Computed values

According to DFT (r2SCAN), SnPrLi in P63mc has a volume per atom of 25.9 Å3/atom.
At the DFT (r2SCAN) level, YNi2B2C in I4/mmm (-3% biaxial strain in the (001) plane) shows a volume per atom of 10.4 Å3/atom.
At the DFT-PBE level, antifluorite Mg2Si (-1.6% uniaxial strain along [111]) shows a volume per atom of 21.6 Å3/atom. As measured, unstrained Mg2Si (Fm-3m) has a volume of 21.34 Å³/atom (diffraction).
At the DFT (LDA) level, YAg2Cd in Fm-3m shows a volume per atom of 19.4 Å3/atom.
According to r²SCAN+rVV10, OsO2F in C2/c has a volume per atom of 12.7 Å3/atom.
According to r²SCAN+rVV10, MnNiSn in F-43m has a volume per atom of 16.9 Å3/atom.
At the DFT (r2SCAN) level, Sn2Hf6B in P-62m shows a volume per atom of 19.8 Å3/atom.
At the SevenNet-0 (machine-learned potential) level, TaW2C3 in P-6m2 shows a volume per atom of 11.0 Å3/atom.
According to DFT (r2SCAN), chrysoberyl-type Cr2BeO4 has a volume per atom of 9.0 Å3/atom.
According to DFT (r2SCAN), cubic perovskite CdTlCl3 has a volume per atom of 27.9 Å3/atom. In experiments on CdTlCl3 (Pnma), the volume is 26.44 Å³/atom (diffraction).
According to DFT (r2SCAN), PtCdF6 in R-3 has a volume per atom of 13.8 Å3/atom. Experiment gives it a volume of 13.82 Å³/atom (diffraction).
According to DFT (r2SCAN), ZrHfCN in P3m1 has a volume per atom of 12.3 Å3/atom.
According to DFT (r2SCAN), delta-Al3Ni2 in P-3m1 (at 6 GPa) has a volume per atom of 13.0 Å3/atom.
At the r²SCAN+rVV10 level, BeCa2I6 in Cm shows a volume per atom of 37.3 Å3/atom.
According to DFT (LDA), TlYSe2 in R-3m has a volume per atom of 26.7 Å3/atom.
At the DFT (r2SCAN) level, Ga2NaF7 in P1 shows a volume per atom of 13.0 Å3/atom.
At the r²SCAN+rVV10 level, Ru2BaSb2 in I4/mmm shows a volume per atom of 24.1 Å3/atom.
At the r²SCAN+U level, Ni7O8 in P2/m shows a volume per atom of 9.5 Å3/atom.
At the DFT-PBE level, chalcopyrite CdGeAs2 shows a volume per atom of 26.3 Å3/atom.
At the DFT (r2SCAN) level, Cd2P3Cl in C2/c shows a volume per atom of 22.6 Å3/atom. Measurements on Cd2P3Cl (Cc) find a volume of 22.13 Å³/atom (diffraction).
According to r²SCAN+rVV10, PbTl5SrH in P4/nmm has a volume per atom of 27.3 Å3/atom.
According to DFT-PBE, PtBa in P-6m2 has a volume per atom of 33.0 Å3/atom. In experiments on PtBa (P63/mmc), the volume is 30.01 Å³/atom (293 K, diffraction).
According to DFT (LDA), ZnSnS2 in R-3m (+3% uniaxial strain along [0001]) has a volume per atom of 23.7 Å3/atom.
According to PET-MAD-S 1.6 (machine-learned potential), MAX-phase AlTi2N (-2% biaxial strain in the (0001) plane) has a volume per atom of 12.8 Å3/atom.
At the DFT (r2SCAN) level, WOCl3 in Immm shows a volume per atom of 23.9 Å3/atom.
According to DFT (r2SCAN), Pd4PbAs3 in Imm2 has a volume per atom of 18.4 Å3/atom.
At the DFT (r2SCAN) level, Au2La in I4/mmm shows a volume per atom of 23.9 Å3/atom.
At the PET-MAD-S 1.6 (machine-learned potential) level, CaCN2 in R-3m (+1.5% biaxial strain in the (0001) plane) shows a volume per atom of 15.0 Å3/atom. When unstrained CaCN2 (R-3m) is measured, the volume is 14.54 Å³/atom (diffraction).
According to vdW-DF3-opt2, FeOCl-type TiNBr has a volume per atom of 18.1 Å3/atom. Experimentally, TiNBr (Pmmn) has a volume of 18.26 Å³/atom (diffraction).
According to DFT (r2SCAN), BaSbO2Br in Cmcm has a volume per atom of 22.4 Å3/atom.
At the PW91 level, L12 Cu3Pt (at 12 GPa) shows a volume per atom of 12.2 Å3/atom.
According to PET-OMAD-S (machine-learned potential), AlB2-type ZrB2 has a volume per atom of 10.1 Å3/atom. When it is measured, the volume is 10.18 Å³/atom (diffraction).